Simulation summary

crystal; space group; system; method; theoretical E_gap [eV]; experimental value
TaMo2Si4; Amm2; -; LDA; 0.00; -
Sc3InN4; C2/m; -; LDA; 0.87; -
AgCuCdSiTe4; I-4; -; HSE06; 1.49; -
In2TaNbO8; P2; -; PBEsol+DMFT; 4.69; -
RhLi7; Fm-3m; +3.38% shear strain between [001] and [110]; HSE06; 0.00; -
Rb4OsO4; C2/m; -; HSE06; 2.12; -
AuTlBr4; C2/m; -; HSE06; 1.50; -
Ca2CuO3; Immm; -; SCAN; 1.44; band gap = 1.7 eV (electron spectroscopy)
PF3; Ama2; -; LDA; 5.45; -
ZrTi3O8; C222; -; HSE06; 3.78; -
K3ClBr2; P-3m1; -; r²SCAN; 5.15; -
In8W7Se15S7; R3; -; HSE06; 0.98; -
ScAgGa; P6_3/mmc; -; r²SCAN; 0.00; -
Ga5NP3As; Imm2; -; v2-sregTM; 0.73; -
HgAu2S2; C2/m; -; HSE06; 2.07; -
KBa2WO6; P2_1/c; -; HSE06; 0.74; -
Ca2HfO4; Pbca; -; G0W0 with spin-orbit coupling; 6.91; -
Mo2P4O15; P2_1; -; HSE06; 3.30; -
CaFe2O4-type NaTi2O4; -; -; PBEsol; 0.00; -
AgAu2Al; Cm; on the lattice of MgAu2Al; HISS+SOC; 0.00; -
Cs3SbBr2F6; C2/m; -; r²SCAN; 3.09; -
MgHg3S2Se2; R3m; +2% biaxial strain in the (0001) plane, other dimensions held; HSE06; 0.44; -
Pt7Ni; Fm-3m; +2% biaxial strain in the (001) plane; HSE06; 0.00; -
LiSrMgSiN3; C2/m; -; HSE06; 4.15; -
C5H6O6U; P2_1/c; -; HSE06; 4.66; -
MgAl2I8; C2/m; -; HSE06; 3.74; -
AgCu4NiAl2; Pm; -; LDA; 0.00; -
SiSSe; Cmmm; -; r²SCANh; 3.03; -
C12H20Cl8N2Ni3O2; P-1; -; r²SCAN+rVV10; 2.45; -
SrLu2O4; Fd-3m; on the lattice of CaLu2O4; TASK; 5.62; -
AlAs; P4_2/mnm; -; HSE06; 2.07; AlAs (F-43m): band gap = 2.16 eV
Sr2ZnO2BrCl; I4mm; -; HSE06; 3.25; -